Computed values

formula & symmetry & case & theory & remark & result & measured \\
\hline
orthorhombic MnCoB (103) surface & Fmmm & - & DFT (r2SCAN) & - & surface energy 2.4 J/m² & - \\
MgAu2(SO4)4 & Fdd2 & - & DFT (r2SCAN) & - & nearest neighbours (S–O) 1.43 Å; nearest neighbours (Au–O) 1.98 Å; nearest neighbours (Mg–O) 2.05 Å & - \\
rhombohedral Ba6NiAgAu2 & R3 & - & DFT (r2SCAN) & - & states at Fermi level with spin-orbit coupling 0.65 per eV per atom & - \\
RhSbS & Pmn21 & - & hybrid DFT (HSE06) & - & computed band gap 0.6 eV & - \\
cubic Li4Ge & P213 & - & DFT (r2SCAN) & - & volume 16 Å³ per atom & - \\
tetragonal Y4Ge & P-421c & - & DFT (r2SCAN) & - & largest atomic moment 0.21 μB; magnetisation 0.16 T; size of the spin polarisation at Fermi level 93 %; lead of parallel spins over the best other order 11 meV per magnetic atom & - \\
monoclinic Pb2TcBr8 & C2/m & - & r²SCAN+rVV10 & - & field gradient Vzz (Pb) -6.55 ×10²¹ V/m²; field gradient's asymmetry (Pb) 0.66; field gradient Vzz (Tc) 1.39 ×10²¹ V/m²; field gradient's asymmetry (Tc) 0.10; quadrupole coupling size (Tc) 4.32 MHz; highest NQR line (Tc) 0.719 MHz & - \\
hexagonal La2Cu2GeSn & P-6m2 & - & WC & - & density of states within about 0.2 eV of the Fermi level 0.495 states/eV per atom & - \\
rhombohedral NaLi2MoF6 & R-3 & -3% uniaxial deformation along [0001] & optB88-vdW & - & largest spin moment on one atom 2.535 μB & - \\
triclinic Ni2AuSe4 & P-1 & - & DFT (r2SCAN) & - & states at the Fermi level per eV per atom of its element (Ni 3d) 0.79; states at the Fermi level per eV per atom of its element (Au 5d) 0.25; states at the Fermi level per eV per atom of its element (Se 4p) 0.51 & - \\
tetragonal Cs3IrF7 & P4/mbm & - & DFT (r2SCAN) & - & site moments (Ir) 0.51 μB & - \\
orthorhombic ordered Mg0.5Hg0.5S & Pmn21 & - & PBEsol+D3(BJ) & doubtful & hole mass (harmonic mean over directions) 0.608 m_e & - \\
trigonal MgHgZnS3 & P3m1 & - & GW (G₀W₀@PBE) & - & computed smallest direct gap 1.579 eV & - \\
cubic perovskite CsCdCl3 & - & biaxially strained by +3% in the (001) plane & DFT (PBEsol) & - & volume 29 Å³ per atom & unstrained CsCdCl3 (Pm-3m): volume 28.12 Å³/atom (diffraction) \\
a-Si-La-O-N (cation ratio Si:La = 51:49, N/(N+O) = 0.14) & - & - & a learned potential & - & density 4.652 g/cm³; number density 68.367 atoms/nm³; mean coordination of the cations 5.591 & - \\
trigonal LaHfPO6 & P312 & - & DFT (PBEsol) & without LO-TO splitting & highest zone-center phonon frequency 733 cm⁻¹ & - \\
triclinic CaY2VO6 & P1 & - & hybrid DFT (HSE06) & - & sizes of the largest moments within atomic spheres (V) 0.78 μB & - \\
monoclinic Na3GaS3 & P21/c & - & DFT (r2SCAN) & - & formation energy -1.2 eV per atom & - \\
orthorhombic Sr2ZnSb2 & Ibam & - & r²SCAN+rVV10 & - & electron density of states mass 0.57 m_e; effective density of conduction states at 300 K 1.1e+19 per cm³; distance to the next conduction band 0.55 eV; hole mass 0.47 m_e; hole density of states mass 0.61 m_e; effective density of valence states at 300 K 1.2e+19 per cm³ & - \\
triclinic (NH4)2Nd2(CO3)(C2O4)3·2H2O & P-1 & - & r²SCAN+rVV10 & - & elastic constant (C44) 31.3 GPa; elastic constant (C55) 17.9 GPa; elastic constant (C66) 20.7 GPa; elastic constant (C14) 5.0 GPa; elastic constant (C15) -3.5 GPa; elastic constant (C16) -5.2 GPa & - \\
orthorhombic Y7InSe5 & Cmcm & - & r²SCAN+rVV10 & - & nearest neighbours (Y–Se) 2.80 Å; nearest neighbours (Y–In) 3.10 Å & - \\
WMoO4 & P-1 & - & hybrid DFT (HSE06) & - & computed band gap 0.0 eV & - \\
FeWO4Cl & P4/nmm & - & DFT (r2SCAN) & not the ground state & net magnetic moment 0.7 μB per atom & - \\
orthorhombic Sr2Pt3AuGa4 & C222 & aluminum-on-gallium substitution (AlGa) (site 1 of 3), 1/12 substitution & SevenNet-l3i5 (machine-learned potential) & doubtful & substitution energy -0.4 eV & - \\
trigonal AgMgGaF6 & P-31c & CB electrons & r²SCAN+SOC & - & Seebeck coefficient at 600 K (doping 1e+18 per cm³) -501 μV/K; Seebeck coefficient at 600 K (doping 1e+19 per cm³) -305 μV/K; Seebeck coefficient at 600 K (doping 1e+20 per cm³) -132 μV/K & - \\
cubic CrMn2Ru & Fm-3m & - & r²SCAN+SOC & - & orbital moments (spins along a, Cr) -0.010 μB; orbital moments (spins along a, Mn) 0.013 μB; orbital moments (spins along a, Ru) -0.037 μB & - \\
Pb2(BO3)Br & P321 & - & DFT (r2SCAN) & - & mean phonon frequency (Pb) 82 cm-1; mean phonon frequency (B) 876 cm-1; mean phonon frequency (O) 456 cm-1; mean phonon frequency (Br) 64 cm-1 & - \\
Y4ThN5 & I4/m & - & DFT (r2SCAN) & - & shear modulus 114 GPa; Young's modulus 280 GPa & - \\
tetragonal SnVSbO6 & P42nm & - & r²SCAN+U & - & electron density of states mass 0.35 m_e; effective density of conduction states at 300 K 5.2e+18 per cm³; distance to the next conduction band of its spin 0.30 eV; hole mass 10 m_e; hole density of states mass 11 m_e; effective density of valence states at 300 K 9.5e+20 per cm³ & - \\
NiPd & Pmma & - & DFT (r2SCAN) & - & spin polarisation of current 25 % & - \\
C10H14O4 & C2 & - & r²SCAN+rVV10 & - & energy above hull 200 meV/atom; cohesive energy 4.65 eV/atom; density 1.51 g/cm³ & - \\
monoclinic Ta3NbC & C2/m & - & DFT (r2SCAN) & - & absorption of a small sphere in water (400 to 700 nm) 14 μm²/μm³; absorption of a small sphere in water (700 to 1350 nm) 4.4 μm²/μm³ & - \\